[PET-OMAD-S (machine-learned potential)] Sc2Ni2Ge (#71), +2% biaxial strain in the (010) plane: mean atomic volume = 15.7 Å³ per atom
[N12] Mg2Pd3Zn (P4/mmm): mean atomic volume = 15.0 Å³ per atom
[r²SCAN+rVV10] KZr4S8 (#166): mean atomic volume = 27.2 Å³ per atom
[PET-OMat-S (machine-learned potential)] Hf2Al (Amm2): mean atomic volume = 20.4 Å³ per atom
[r2SCAN meta-GGA] La5Sc4Sn4 (#87): mean atomic volume = 30.6 Å³ per atom
[HSEsol] Ba3Tb2P4S16 (Pbcn): mean atomic volume = 24.4 Å³ per atom; vs lab value: volume = 24.74 Å³/atom (293 K, diffraction)
[r2SCAN meta-GGA] V3Au2 (#139): mean atomic volume = 14.8 Å³ per atom
[EAM (force field)] WPd2 (#71), +2% biaxial strain in the (001) plane: mean atomic volume = 16.4 Å³ per atom
[r2SCAN meta-GGA] Ti3MnAl2 (#65): mean atomic volume = 15.0 Å³ per atom
[r²SCAN+rVV10] AgCuPdSn (#47): mean atomic volume = 16.0 Å³ per atom
[r²SCAN+rVV10] Ag2BeSnTe4 (#121): mean atomic volume = 29.8 Å³ per atom
[r2SCAN meta-GGA] Sr5Au4Ge (#123): mean atomic volume = 27.8 Å³ per atom